Computed values

With PBEsol, we obtain for K4NiPtSe4 [Cm] a calculated energy band gap of 0.59 eV.
Calculations on Mg2Al2Te4Se [P-3m1] (-0.5% [1-100] uniaxial strain) with HSE06+D3 yield a calculated energy band gap of 1.51 eV.
Calculations on SrGeF6 [R-3] with LDA (remark: doubtful: it relaxed to a cell whose proportions differ from the given one's by over 8%) yield a m_h* (harmonic average over directions) of 3.958 m0, a Voigt–Reuss–Hill shear modulus of 12.08 GPa, an E_VRH of 33.60 GPa, a stiffness matrix element C11 of 80.61 GPa and a stiffness matrix element C12 of 44.31 GPa.
Calculations on CaHg3 [P6_3/mmc] with r2SCAN yield a width of the hyperbolic region of 0.00 eV and a mean imaginary part of the interband dielectric function from 800 to 2500 nm of 29.
Calculations on K substituting for Ba in BaGd2PdO5 [P4/mbm] (1 in 4) with PBEsol yield a unit-cell edge length a of 6.560 angstrom, a length of lattice vector c of 5.815 angstrom, an average of the 14 shortest interatomic distances from the doping site of 3.072 angstrom and a per-atom volume change ΔV/V_0 of -0.113 %.
Calculations on B2PSb [R3m] (-1% [11-20] uniaxial strain) with r2SCAN yield an average Poisson strain of 0.135 %.
With r2SCAN, we obtain for magnesium molybdate [I4_1/a] (remark: without LO-TO splitting) a highest optical phonon frequency at Γ of 875 cm-1.
With r²SCAN+rVV10, we obtain for Sr2O(OH)2 [P-3m1] a volume per atom of 14.2 Å3/atom.
Calculations on conduction electrons in In3GaO6 [R-3] with r²SCAN with spin–orbit coupling yield a Seebeck coefficient S at T = 900 K and doping concentration 1e+18 cm⁻³ of -440 μV/K, a Seebeck coefficient S at T = 900 K and doping concentration 1e+19 cm⁻³ of -248 μV/K and a Seebeck coefficient S at T = 900 K and doping concentration 1e+20 cm⁻³ of -92 μV/K.
With r2SCAN, we obtain for the 119Sn Mössbauer parameters of La2Ag4Ga3Sn [P-4m2] an isomeric shift of Sn referred to CaSnO3 or SnO2 of 1.93 mm/s, a nuclear quadrupole splitting of Sn of 1.18 mm/s, a V_zz(Sn) of -14.3 ×10²¹ V/m² and an EFG asymmetry (Sn) of 0.00.
With r2SCAN, we obtain for YRh4Sn [F-43m] a free-carrier plasma frequency of 3.41 eV, a root mean square (RMS) electron velocity on the Fermi surface of 3.10 ×10⁵ m/s and an electrical resistivity times electron MFP of 15.3 ×10⁻¹⁶ Ω m².
Calculations on Sc2TiAlO [P4/mmm] with PBEsol yield a lowest optical phonon frequency at Γ (imaginary shown as negative) of 191.2 cm-1.
With r2SCAN, we obtain for Y2AsBr2 [P-3m1] a net spin moment of 0.00 μB/atom.
Calculations on CaPaTaS6 [P-31c] with r²SCAN+rVV10 yield an electron effective mass for density of states calculations of 13 m0, an effective density of states at the conduction band edge at 300 K of 1.2e+21 cm⁻³, an energy separation between the two lowest conduction bands of 0.00 eV, an effective mass of holes of 2.2 m0, a valence band DOS mass of 6.7 m0 and a N_v at 300 K of 4.3e+20 cm⁻³.
With r2SCAN, we obtain for Cd2SnSiAs4 [I-4] a r2SCAN Boltzmann-transport lattice thermal conductivity κ_l along the best-conducting direction at 300 K of 6.31 W/m·K.
With PET-OMAD-S (machine-learned potential), we obtain for Ta8Ir [I4/mmm] a ΔH_f of -0.18 eV per atom.
With HSE06, we obtain for SrGa2I8 [C2/m] a calculated energy band gap of 3.26 eV.
Calculations on Nb2Ru5GaB2 [P4/mbm] with r2SCAN yield an optical reflectivity R at 450 nm of 52 %, an optical reflectivity R at 550 nm of 55 %, an optical reflectivity R at 633 nm of 55 % and an optical reflectivity R at 650 nm of 55 %.
With r2SCAN, we obtain for Ca2MgZn [Cmcm] an imaginary part of the interband dielectric function at 3 eV of 3.7 and an imaginary part of the interband dielectric function at 5 eV of 3.6.
Calculations on NiMgZn5 [P4/mmm] (with the lattice vectors of NiAgZn5) with r2SCAN yield an average nearest-neighbor distance ⟨d_NN⟩ of 2.504 angstrom and a mean bond length between the Mg site and its 12 nearest neighbours of 2.784 angstrom.
With HSE06 with spin–orbit coupling, we obtain for p-type carriers in Al4SiC4 [P6_3mc] a Seebeck coefficient S at T = 300 K and doping concentration 1e+18 cm⁻³ of 684 μV/K, a Seebeck coefficient S at T = 300 K and doping concentration 1e+19 cm⁻³ of 485 μV/K, a Seebeck coefficient S at T = 300 K and doping concentration 1e+20 cm⁻³ of 287 μV/K and a Seebeck coefficient S at T = 300 K and doping concentration 1e+21 cm⁻³ of 89 μV/K.
With AM05, we obtain for rutile FeF2 [P42/mnm] a stiffness matrix element C33 of 156 GPa, a stiffness matrix element C44 of 98.8 GPa and a stiffness matrix element C66 of 34.7 GPa. In the lab, FeF2 (P42/mnm) shows a C33 of 184 GPa (1.5 K).
With r2SCAN, we obtain for VMnCoSi [F-43m] an elastic stiffness constant C11 of 342 GPa, an elastic stiffness constant C12 of 170 GPa and an elastic stiffness constant C44 of 157 GPa.
Calculations on a cerium substitutional on titanium (Ce_{Ti}) in FeOCl-type titanium nitride iodide (chemical potentials set by the host's decomposition products) with r²SCAN+rVV10 with HSE06 band edges (remark: further charges may be stable) yield a formation energy ΔE_f with the Fermi level at the center of the bandgap of 2.17 eV.
Calculations on Ag6SF5 [C2/m] with r2SCAN yield a volume-specific absorption cross-section σ_abs/V of a small sphere in H₂O (400–700 nm) of 9.6 μm²/μm³ and a volume-specific absorption cross-section σ_abs/V of a small sphere in H₂O (700–1350 nm) of 6.7 μm²/μm³.
Calculations on FeBr2Cl [Imm2] with r²SCAN+U+rVV10 yield an a-axis hole effective mass of 1.5 m0, a hole eff. mass (b direction) of 2.3 m0 and a hole effective mass along the c axis of 16 m0.
With r2SCAN, we obtain for Nb10Si7 [P-31m] a DOS at E_F of 0.55 per eV per atom.
With r²SCAN+rVV10 shifted to the HSE06 gap, we obtain for C13H20N2O5 [C2/c] a refractive index at 18° from [001] at a wavelength of 589 nm of 1.58, a refractive index along the b axis at 589 nm of 1.67 and an index of refraction at 589 nm along a principal axis tilted 46° from a of 1.71.
Calculations on conduction electrons in C6H2KN3O7 [P2_1/m] with r²SCAN with spin–orbit coupling (remark: The electrons are so heavy that they may hop rather than move in bands, which the calculation assumes) yield a (PF/τ)_max (300 K) of 9.2 ×10¹⁰ W/(m K² s), a (PF/τ)_max (600 K) of 10 ×10¹⁰ W/(m K² s) and a (PF/τ)_max (900 K) of 9.6 ×10¹⁰ W/(m K² s).
With r2SCAN, we obtain for Y5Ni2Au2 [Cmce] a volume-specific absorption cross-section σ_abs/V of a small sphere in H₂O (400–700 nm) of 19 μm²/μm³ and a volume-specific absorption cross-section σ_abs/V of a small sphere in H₂O (700–1350 nm) of 6.3 μm²/μm³.
Calculations on NiPt3B2 [Pm] with r2SCAN yield a rigidity modulus of 65.3 GPa, a Young's modulus of 178 GPa, a Poisson ratio of 0.36, a ρ_calc of 15.1 g cm⁻³, an incompressibility K of 215 GPa and a universal anisotropy factor A_U of 1.2.
Calculations on RuCo2Si4 [R-3m] with HSE06 yield a ΔH_f of -0.24 eV per atom.